DFT results

cobalt iridium silicide (Co3Ir2Si5) (C2/m, #12), +1.6% uniaxial strain along [100] by PBEsol+DMFT => electronic specific-heat coefficient γ 16.86 mJ/(mol K²)
titanium tungsten nitride (TiWN) (Imma, #74) by PBEsol+DMFT => electronic specific-heat coefficient γ 3.786 mJ/(mol K²)
TaNbSn4 intermetallic (I422, #97) by PBEsol+DMFT => electronic specific-heat coefficient γ 9.024 mJ/(mol K²)
NbMoAl6 intermetallic (P4/mmm, #123) by PBEsol+DMFT => electronic specific-heat coefficient γ 12.264 mJ/(mol K²)
Cr2Ir2C (C2/m) by PBEsol+DMFT => electronic specific-heat coefficient γ 10.230 mJ/(mol K²)
TiTaAlC (P63mc) by PBEsol+DMFT => electronic specific-heat coefficient γ 2.944 mJ/(mol K²)
V2WMo intermetallic (Fm-3m, #225), on the lattice of Ta2WMo by PBEsol+DMFT => electronic specific-heat coefficient γ 12.532 mJ/(mol K²)
iron cobalt aluminum silicide (Fe2Co2Al3Si) (P4/mmm, #123), P4/mmm order with 8% unlike pairs by PBEsol+DMFT => electronic specific-heat coefficient γ 20.408 mJ/(mol K²)
NbW2Mo4 intermetallic (Fmmm, #69) by PBEsol+DMFT => electronic specific-heat coefficient γ 8.288 mJ/(mol K²)
strontium palladium oxide (Sr2Pd3O5) (Cmmm, #65) by PBEsol+DMFT => electronic specific-heat coefficient γ 2.53 mJ/(mol K²)
NiCoGa2 intermetallic (P4/mmm, #123) by PBEsol+DMFT => electronic specific-heat coefficient γ 6.640 mJ/(mol K²)
iron aluminum silicide (Fe4Al3Si) (P4/mmm, #123), (110) surface plane, 4.0 Å film by PBEsol+DMFT => electronic specific-heat coefficient γ 118.96 mJ/(mol K²)
Ti2HfIn (Cmmm) by PBEsol+DMFT => electronic specific-heat coefficient γ 14.648 mJ/(mol K²)
D019 Ni3In by PBEsol+DMFT => electronic specific-heat coefficient γ 25.104 mJ/(mol K²) [observed: Sommerfeld coefficient = 51.6 mJ/(mol K²) (with the phonons' share taken from Ni₃Sn, at a low temperature, from the heat capacity, on a sintered polycrystal)]
Ca3Co4Ga2 intermetallic (C2/m, #12), (010) surface plane, 4.1 Å film by PBEsol+DMFT => electronic specific-heat coefficient γ 184.59 mJ/(mol K²)
La2RhGa intermetallic (P4/mmm, #123) by PBEsol+DMFT => electronic specific-heat coefficient γ 7.572 mJ/(mol K²)
LaNiBi2 intermetallic (P4/nmm, #129), on the lattice of LaNiSb2 by PBEsol+DMFT => electronic specific-heat coefficient γ 7.116 mJ/(mol K²)
platinum nickel silicide (PtNi2Si2) (P4/mbm, #127) by PBEsol+DMFT => electronic specific-heat coefficient γ 2.155 mJ/(mol K²)
niobium boride (Nb3B4) (Immm, #71) by PBEsol+DMFT => electronic specific-heat coefficient γ 5.201 mJ/(mol K²)
SmCoGe (Pnma), (100) surface, 10.9 Å film by PBEsol+DMFT => electronic specific-heat coefficient γ 4.170 mJ/(mol K²)
chromium vanadium tungsten nitride (CrV2WN4) (P-6m2, #187), P-6m2 order with 18% unlike pairs by PBEsol+DMFT => electronic specific-heat coefficient γ 16.840 mJ/(mol K²)
gadolinium cobalt lead silicide (GdCoPbSi2) (Aem2, #39), at 7.5 GPa by PBEsol+DMFT => electronic specific-heat coefficient γ 3.985 mJ/(mol K²)
WIr3Co2 intermetallic (C2/m, #12) by PBEsol+DMFT => electronic specific-heat coefficient γ 25.698 mJ/(mol K²)
Pt4Ni5 (I4/m) by PBEsol+DMFT => electronic specific-heat coefficient γ 73.539 mJ/(mol K²)